- cubic sodium monosulfide: PBEsol cell volume per atom 22.9 Å^3/atom; vs lab value: volume = 23.39 Å³/atom (diffraction)
- RbFeZnAs2 (P42/mmc): r²SCAN+rVV10 E_form -0.43 eV per atom